First-principles data

Crystal; Space group; Theory; Result; expt.
rhombohedral VAg2KCl6; R3; r2SCAN+U+rVV10; magnetization 0.095 T; -
monoclinic Ga6MnHf2; C2/m; r2SCAN; "magnetization 0.23 T; DOS spin polarization at EF -15 %"; -
Tl3Rh3NpS8; R-3m; r2SCAN; magnetization 0.10 T; -
perovskite NiGdO3; Pnma; r2SCAN; magnetization 1.74 T; saturation moment per atom = 1.5 μB (powder, in a saturating field, 2 K, magnetization to 14 T)